* Ca2CuFeO3S (P4/nmm), neutral Ca vacancy, site 2c at 0.25 0.25 0.41, Ca-rich: DFT-r2SCAN defect formation energy 4.35 eV
* Pt6Cu2Al (P42/mnm): DFT-r2SCAN N_5d(E_F) of Pt in states/(eV·Pt atom) 0.56, N_3d(E_F) of Cu in states/(eV·Cu atom) 0.22, N_3p(E_F) of Al in states/(eV·Al atom) 0.12
* Sc₂InSe (P6₃/mmc): DFT-r2SCAN G-modulus 43 GPa, elastic modulus (E) 107 GPa
* P4₂/mnm IrO₂(101)/C2/m MgV₂O₆(001) interface: r2SCAN+rVV10 with HSE06 band edges (remark: this method failed a lab check: a barrier's change between two metals on one substrate) n-type Schottky barrier 0.51 eV, p-type Schottky barrier 3.47 eV
* HfZrTiNiPd₃As₄ (Pm): DFT-r2SCAN number of electrons in occupied 4p states per As atom 3.8, centroid of the occupied As 4p PDOS (E_F = 0) -4.19 eV
* AgCo(SO₄)₂ (C2/m): r2SCAN+U (remark: has imaginary modes) lowest phonon frequency ω_min (imaginary shown as negative) -57 cm⁻¹
* SnGeHf₂Br₁₂ (C2/m): DFT-PBEsol (remark: doubtful) m_e* 0.56 mₑ
* FrCrS₂ (R3̄m): DFT-r2SCAN mean atomic volume 24.0 Å³/atom
* Ba₂FeSbO₆ (Fm3̄m): r2SCAN+U mean atoms-in-molecules (AIM) basin volume for Ba 20.8 Å^3, mean atoms-in-molecules (AIM) basin volume for Fe 7.7 Å^3, mean atoms-in-molecules (AIM) basin volume for Sb 8.8 Å^3, mean atoms-in-molecules (AIM) basin volume for O 12.6 Å^3
* KInSTe (Cc), lattice fixed to that of AgInSTe: DFT-HSE06 minimum optical phonon frequency ω_min at the Γ point (imaginary modes negative) 47.79 cm⁻¹
* TlTi₂F₇ (Cmmm): r2SCAN+U maximum sphere-projected spin moment 0.73 μ_B
* Zr₃NiO (Cmcm): DFT-r2SCAN intrinsic resistivity at 300 K 68.0 uOhm cm
* Ti₂WO₆ (C2/m): r2SCAN+U m_e* 1.30 mₑ
* Mg₃₀CrTiO₃₂ (P4/mmm): r2SCAN+U magnetisation μ_0M 0.039 T
* Hf₂NiZnN (P4/nmm), (100) face, film 11.9 angstroms in thickness: HSE12 (remark: doubtful: it includes the strain energy of another functional's geometry) surface energy γ 1.64 J/m^2
* TiRh₄Al₅ (P4/mmm): OFR2 DOS near E_F (about ±0.4 eV) 0.376 states/eV per atom
* antimony selenide bromide (P6₃mc): DFT (LDA) mean atomic volume 27.8 Å³/atom
* Mg₃FeAl₉Si₅ (P6̄2m), Cd substitutional on Al (Cd_Al) (3-fold site), 1 in every 18 substituted: DFT-r2SCAN DOS near E_F (about ±0.4 eV) 0.201 states/eV per atom
* indium orthoniobate (P2/c): DFT-r2SCAN mean atomic volume 12.1 Å³/atom; vs observed: volume = 11.96 Å³/atom (diffraction)
* CsMgPdCl₆ (C2): r2SCAN+rVV10 magnetic moment per atom 0.11 μB per atom
* Ba₄TiAs₄ (P4₂/nmc): r2SCAN+SOC valence-band spin splitting Δ_v 0.00 meV, spin-splitting parameter α of the valence band 0.00 eV Å, conduction-band spin splitting 0.00 meV, SOC-induced spin-splitting parameter α (conduction band) 0.00 eV Å
* BaZnOSe (P63mc): DFT-r2SCAN splitting of the top two valence bands 0.00 eV
* alphaII-vanadium oxyphosphate, hole self-trapping: r2SCAN+rVV10 self-trapping energy E_ST 0.22 eV, energy level above the valence band maximum 0.79 eV, distortion energy E_dist 0.57 eV
* HfTiGe2O8 (I-4), at 8 GPa: HSE06+BSE binding energy of the first direct exciton 0.633 eV, E_opt (first bright exciton) 3.798 eV, 589 nm refractive index with excitonic contributions included 2.298